formula & space group & system & theory & remark & result & observed \\
\hline
Al3 B2 N4 P1 & I$\bar{4}$m2 & - & PBEsol & - & volume 9.8 Å³ per atom & - \\
Br1 O1 Y1 & R$\bar{3}$m & - & r2SCAN+rVV10 & - & electron mass (in the ab plane) 0.83 m_e & - \\
YB$_4$(100) (P4/mbm)/ZrGe(001) (Pnma) interface & - & - & r2SCAN+rVV10 & - & work of separation 2.98 J/m²; shortest distance across 2.36 Å; contact potential -0.01 eV & - \\
Ag2GaS3 & Cc & - & r2SCAN & - & volume 21.9 Å³ per atom & - \\
C2 Mn1 Na2 O6 & R$\bar{3}$ & - & r2SCAN+U shifted to the HSE06 gap & - & refractive index at long wavelengths 1.63; electronic permittivity 2.65; refractive index at 589 nm 1.65; birefringence at long wavelengths 0.174; birefringence at 589 nm 0.185; Abbe number 50 & - \\
orthorhombic Sr2Si & Pnma & N on Si's site, in the growth that favours it most & r2SCAN with HSE06 band edges & - & formation energy with Fermi level at valence band top (charge +1) 0.58 eV; formation energy with Fermi level at valence band top (charge 0) 1.22 eV; formation energy with Fermi level at valence band top (charge -1) 2.15 eV; formation energy with Fermi level at valence band top (charge -2) 3.33 eV & - \\
Pd1 S2 V1 & P$\bar{6}$m2 & - & r2SCAN & - & density of states within about 0.2 eV of the Fermi level 0.594 states/eV per atom; mean Fermi velocity 2.970 10⁵ m/s; shear modulus (Hill average) 55.63 GPa; Young's modulus (Hill average) 144.2 GPa; elastic constant C11 167.4 GPa; elastic constant C12 54.01 GPa & - \\
Li2 Se4 Ta1 V1 & P$\bar{6}$m2 & - & r2SCAN & - & electrons per atom (filled shells, Ta 5d) 4.1; band centre from the Fermi level (filled shells, Ta 5d) -2.97 eV; electrons per atom (filled shells, V 3d) 3.8; band centre from the Fermi level (filled shells, V 3d) -2.22 eV; electrons per atom (filled shells, Se 4p) 4.7; band centre from the Fermi level (filled shells, Se 4p) -3.96 eV & - \\
Mn1 Ru1 Si2 & Pmma & - & r2SCAN + SOC & - & magnetic anisotropy energy 0.039 meV per magnetic atom; spin magnetisation 0.17 T & - \\
BiSc3S6 & P21/m & holes & r2SCAN + SOC & - & highest power factor over relaxation time (300 K) 5.5 ×10¹⁰ W/(m K² s); highest power factor over relaxation time (600 K) 12 ×10¹⁰ W/(m K² s); highest power factor over relaxation time (900 K) 18 ×10¹⁰ W/(m K² s) & - \\
As1 Cs1 Pb1 & R3m & (010)-oriented surface, 10.9 Å slab & HSE06 & - & surface ionization energy 3.23 eV & - \\
C$_{18}$H$_{17}$ClO$_2$S & P$\bar{1}$ & - & r2SCAN+rVV10 & - & energy above hull 189 meV/atom; cohesive energy 4.95 eV/atom; density 1.47 g/cm³ & - \\
LiNbO2 & P63/mmc & -3% uniaxial strain along [11-20] & r2SCAN+D3(BJ)-ATM & - & static dielectric constant 14.1 & - \\
cubic BaCl$_2$ & - & - & r2SCAN+rVV10 & - & electron density of states mass 2.0 m_e; effective density of conduction states at 300 K 7.3e+19 per cm³; distance to the next conduction band 0.43 eV; hole mass 1.4 m_e; hole density of states mass 5.0 m_e; effective density of valence states at 300 K 2.8e+20 per cm³ & - \\
At2 Fr2 O1 Rb2 & I4/mmm & - & r2SCAN+rVV10 & - & energy above hull 12 meV/atom; density 5.58 g/cm³; formation energy with spin-orbit coupling -1.337 eV/atom & - \\
Al2 Ca1 O4 & P2$_1$/m & ε$_{biax}$ = +1.6% in the (001) plane, all other strains zero & SevenNet-0 (machine-learned potential) & without LO-TO splitting & highest zone-center phonon 655 cm⁻¹ & - \\
ordered Cd$_{0.6}$Hg$_{0.4}$Se & R3m & ε$_{biax}$ = +1% in the (10$\bar{1}$0) plane, all other strains zero & r2SCAN & - & lowest optical phonon at the zone centre (negative if imaginary) 17.97 cm⁻¹ & - \\
S5 Sr2 Zn1 Zr1 & Cmc2$_1$ & mobile electrons & HSE06 + SOC & - & highest power factor over relaxation time (300 K) 7.6 ×10¹⁰ W/(m K² s); highest power factor over relaxation time (600 K) 16 ×10¹⁰ W/(m K² s); highest power factor over relaxation time (900 K) 22 ×10¹⁰ W/(m K² s) & - \\
Au4 Mg3 & I4/mmm & - & r2SCAN & - & states at Fermi level with spin-orbit coupling 0.27 per eV per atom & - \\
Cr3C2 & Cmcm & +3% biaxial strain in the (001) plane & r2SCAN & - & volume 9.1 Å³ per atom & unstrained Cr3C2 (Pnma): volume = 8.98 Å³/atom (diffraction) \\
Ba$_2$CaWO$_6$(112) (I4/m) covered by SrF$_2$(110) (Fm$\bar{3}$m) & - & - & r2SCAN+rVV10 with HSE06 band edges & - & valence offset (film less substrate) -2.32 eV; conduction offset (film less substrate) 2.50 eV & - \\
Y3SbTe2 & Immm & (001) surface, ending in Te over Y & r2SCAN+rVV10 & - & work function 2.94 eV & - \\
orthorhombic CuGeO$_3$ & - & (001) biaxial strain, ε = -0.5% & r2SCAN+D3(BJ) & not the ground state & magnetic moment 0.20 μB per atom & - \\
Ru3 Ta4 W1 & I4/mmm & 99Ru nuclear gamma resonance (NGR) spectrum & r2SCAN & - & mean isomer shift against Ru metal -0.03 mm/s & - \\